Simulation summary

Measurements on NiBi3 (Pnma) find a formation enthalpy of -8.001 kJ/mol (298.15 K, solution calorimetry in liquid Bi). When the Ni-Bi compound NiBi3 [Pnma] is calculated with r2SCAN meta-GGA, the formation energy is 0.0 eV per atom.
When Ni2Ir7C [P-3m1] is calculated with r2SCAN meta-GGA, the formation energy is 0.1 eV per atom.
We ran r2SCAN meta-GGA on the Lu-Y-Os compound Lu6YOs3 [P63mc] and found that its formation energy is -0.3 eV per atom.
When Cu2TlSb2 [I4/mmm] is calculated with r2SCAN meta-GGA, the formation energy is 0.1 eV per atom.
Experiment gives PbMoO4 (I41/a) a formation enthalpy of -1051.9 kJ/mol (wulfenite, 298.15 K). We ran DFT (PBE) on wulfenite (lead(II) molybdate) and found that its formation energy is -1.8 eV per atom.
We ran r2SCAN+U on potassium cobalt oxide (K5Co3O8) [P1] and found that its formation energy is -1.3 eV per atom.
When Ni3CoO4 [Cmmm] is calculated with r2SCAN+U, the formation energy is -1.2 eV per atom.
When rubidium copper bromide (RbCu2Br3) [Cmcm] is calculated with r2SCAN meta-GGA, the formation energy is -0.9 eV per atom.
We ran r2SCAN meta-GGA on Sc3CS2 [R-3m] and found that its formation energy is -1.7 eV per atom.
We ran r2SCAN+rVV10 on YScO6H6 [R-3] and found that its formation energy is -2.1 eV per atom.
We ran r2SCAN meta-GGA on the Pd-Be compound PdBe2 [Fm-3m] and found that its formation energy is 0.0 eV per atom.
We ran r2SCAN meta-GGA on potassium hafnium titanium nitride (KHfTiN3) [I4mm] and found that its formation energy is -1.5 eV per atom.
When Al4Sb3P [P-43m] is calculated with PET-MAD-S 1.6+D3(BJ) (machine-learned potential), the formation energy is -0.3 eV per atom.
We ran DFT (PBE) on potassium ytterbium fluoride (KYbF3) [Pnma] and found that its formation energy is -3.3 eV per atom.
Experiment gives As2O3 (phase not stated) a formation enthalpy of -157 kcal/mol (298 K). We ran r2SCAN+rVV10 on arsenic(III) oxide [Pc] and found that its formation energy is -1.3 eV per atom.
When MoO8P2 [P1] is calculated with r2SCAN+U, the formation energy is -2.2 eV per atom.
When lutetium indium selenide (Lu3InSe6) [R-3] is calculated with DFT (PBEsol), the formation energy is -1.4 eV per atom.
When WSnTe4 [P-6m2] is calculated with rev-vdW-DF2, the formation energy is 0.0 eV per atom.
When calcium iridium antimonide (CaIrSb) [Pnma] is calculated with r2SCAN meta-GGA, the formation energy is -0.8 eV per atom.
As measured, LiIO3 (P63) has a formation enthalpy of -120.31 kcal/mol (298 K). When gamma-lithium iodate is calculated with DFT (PBE), the formation energy is -0.9 eV per atom.
When Na3NdBi2 [P-3m1] is calculated with r2SCAN+rVV10, the formation energy is -0.7 eV per atom.
We ran r2SCAN+rVV10 on sodium tin antimonide (Na5SnSb4) [P4/m] and found that its formation energy is -0.4 eV per atom.
When the Li-Sc-Zn-Al compound Li5Sc6Zn2Al5 [P4/mmm] is calculated with DFT (PBEsol), the formation energy is -0.3 eV per atom.
When CsPO3 (phase not stated) is measured, the formation enthalpy is -296.7 kcal/mol, or -2.573 eV/atom (298 K). We ran r2SCAN+rVV10 on cesium metaphosphate [Pnma] and found that its formation energy is -2.5 eV per atom.
When barium manganese arsenide [I4/mmm] is calculated with r2SCAN+rVV10, the formation energy is -1.0 eV per atom.
We ran DFT-LDA on MgNiSi [Pnma] and found that its formation energy is -0.5 eV per atom.
We ran r2SCAN meta-GGA on the Nb-Al-Sn compound Nb6AlSn [Pm-3] and found that its formation energy is -0.2 eV per atom.
We ran r2SCAN meta-GGA on magnesium niobium oxide (MgNb2O4) [Imm2] and found that its formation energy is -2.7 eV per atom.
We ran DFT (PBE) on Ba2Sb2As [Fmmm] and found that its formation energy is -0.9 eV per atom.
We ran r2SCAN+U on O1-cobalt dioxide [P-3m1] and found that its formation energy is -0.8 eV per atom.
We ran DFT-LDA on indium gallium aluminum arsenide (In2GaAlAs4) [P-42m] and found that its formation energy is -0.3 eV per atom.
As measured, V3Sn (Pm-3n) has a formation enthalpy of -66.9 kJ/mol (cubic, 298 K). When A15 V3Sn [Pm-3n] is calculated with DFT (PBE) (remark: doubtful: it includes the strain energy of another functional's geometry), the formation energy is 0.0 eV per atom.